Computed values

With r²SCAN+rVV10, we obtain for Y2SiBr2 (R-3m, rhombohedral) a size of the Br NMR quadrupolar coupling CQ of 14.8 MHz and a highest NQR transition frequency for Br of 7.39 MHz.
Calculations on Ga on Sn's site in La3Ga5SnO14 (P321) with r²SCAN with HSE06 band edges (remark: By its imaginary polar vibration the perfect crystal would distort at 0 K, and these numbers are for the undistorted form) yield a zero-phonon line (ZPL) for electron capture at q = 0 of 3.85 eV, a Franck–Condon shift for electron capture at charge 0 of 1.25 eV, a mean energy of the phonons coupled to electron capture by a center of charge 0 of 48 meV, a lower bound on the Huang–Rhys factor S for electron capture in charge state 0 of 26.0, a classical barrier for nonradiative electron capture in the 0 charge state of 1.35 eV and a PL peak position for radiative electron capture by the 0 charge state of 2.60 eV.
With r²SCAN+U+rVV10, we obtain for MnP4O11 (Cmme, orthorhombic) a volume per atom of 15.1 Å³ per atom. As measured, MnP4O11 (P-1) has a volume of 12.91 Å³/atom (diffraction).
Calculations on a Li_Mg center in Mg2SnGeN4 (Pmn21, orthorhombic) with r²SCAN with HSE06 band edges (remark: further charges may be stable) yield a number of singly occupied orbitals in the 0 charge state of 1 and a number of singly occupied orbitals in the -1 charge state of 0.00.
With r²SCAN, we obtain for Ba2Ag4Zn3Al (P-4m2) a B0 of 52 GPa.
With r²SCAN, we obtain for CePuAl4 (F-43m, cubic) an electronic density of states at the Fermi level N(EF) of 0.70 per eV per atom.
Calculations on NiPt2O6 (P-31m, trigonal) (at 300 K) with r²SCAN+U yield a median vg (heat carriers, highest-κ direction) of 2.0 km/s and a κ-weighted median phonon lifetime for transport along the most conductive direction of 22 ps.
Calculations on CaSn4Se5 (Immm, orthorhombic) with HSE06 + spin-orbit coupling yield an intrinsic Seebeck coefficient at 300 K with DOS scattering of 294 uV/K, an intrinsic Seebeck coefficient at 600 K with DOS scattering of 186 uV/K and an intrinsic Seebeck coefficient at 900 K with DOS scattering of 131 uV/K.
With r²SCAN+rVV10, we obtain for Tl2AgNbSe4 (Fddd, orthorhombic) a Tl 6s electron count per atom (filled states) of 1.9, a Tl 6s-band center vs. VBM (occupied states) of -4.40 eV, a Tl 6p electron count per atom (filled states) of 0.9, an Ag 4d electron count per atom (filled states) of 9.7, an Ag 4d-band center vs. VBM (occupied states) of -3.75 eV and a Nb 4d electron count per atom (filled states) of 4.0.
With r²SCAN, we obtain for Sc2NiCu6 (C2/m) a dNN(Sc–Ni) of 2.54 Å and a closest Cu–Cu contact distance of 2.55 Å.
Calculations on Zr4CuZn (P4/mmm) with r²SCAN yield a 450 nm reflectance of 60 %, a 550 nm reflectance of 56 %, a 633 nm reflectance of 57 % and a 650 nm reflectance of 57 %.
Calculations on Ba8PdBi5 (I-4) with r²SCAN+rVV10 yield a Bi 6p electron count per atom (filled states) of 4.8 and a barycentre of the filled part of the Bi 6p band referenced to the Fermi energy of -0.84 eV.